First-principles data

In experiments on In0.5Ga0.5N (alloy, wurtzite, P63mc), the band gap is 1.75 eV (film, 295 K, optical absorption).
Task: estimate the HSE06 hybrid DFT result for InGaN2 [I-42d].
Answer: calculated minimum direct band gap 1.50 eV

Experimentally, unstrained TeZn (F-43m) has a band gap of 2.2 eV (approximate).
Task: estimate the HSE06 hybrid DFT result for TeZn (-1.5% biaxial strain in the (110) plane).
Answer: calculated energy gap 2.3 eV

Task: estimate the MACE-MPA-0 (machine-learned potential) result for the HfO4Zr (100) surface [P2_1] (10.2 Å film).
Answer: surface energy γ 1.4 J m⁻²

Task: estimate the DFT (PBEsol) result for Hf2NbO8Zr [Amm2].
Answer: mean atomic volume 11 A^3/atom

Task: estimate the a learned potential, at 300 K with vibrations, on a structure that the potential relaxed and DFT didn't result for MgSb2Sn2 [R-3m].
Answer: vibrationally corrected equilibrium volume at 300 K (machine learning interatomic potential) 27.98 A^3/atom

Task: estimate the r2SCAN meta-GGA result for I2La3NaZn4 [R-3m].
Answer: net transport spin polarization along the majority-spin direction 18 %, minimum plasma energy ħω_p over all directions 0.09 eV, maximum plasma frequency over all directions 1.41 eV, bulk resistivity times mean free path, ρ0λ 106.8 10⁻¹⁶ Ω m², resistivity × electron MFP, best axis 71.5 10⁻¹⁶ Ω m² and √⟨v_F²⟩ 2.52 10⁵ m/s

Q: What does DFT-LDA give for H2Pb [P4_2/mnm]?
A: The near-Fermi-level density of states (DOS, window half-width ≈ 0.2 eV) is 0.132 states/eV per atom.

Q: What does the RPA on the volume (on PBEsol's orbitals) give for Li2BeGeO4 [Pc]?
A: The RPA equilibrium volume is 9.35 A^3/atom.

Q: What does r2SCAN meta-GGA give for phenakite-type Be2GeO4?
A: The net magnetic moment μ is 0.0 μ_B/atom.

Task: estimate the the Bethe-Salpeter equation (on r²SCAN's bands) result for CuGaCl4 [P-42c].
Answer: BSE binding energy of the lowest singlet exciton 0.755 eV, energy offset ΔE of the lowest optically bright exciton from the lowest singlet state 0.000 meV, total oscillator strength of the first bright excitonic transition 0.31 per nm³ and exciton singlet–triplet splitting 101.5 meV

Task: estimate the r²SCAN+rVV10 result for Ge3SiAs4Se4 [Pnn2].
Answer: ρ 4.69 g/cm3, energy above the convex hull of competing phases 11 meV atom⁻¹ and E_coh per atom 3.57 eV per atom

Q: What does r2SCAN meta-GGA give for CdCsCu3F12 [R3m]?
A: The mean atomic volume is 16 A^3/atom.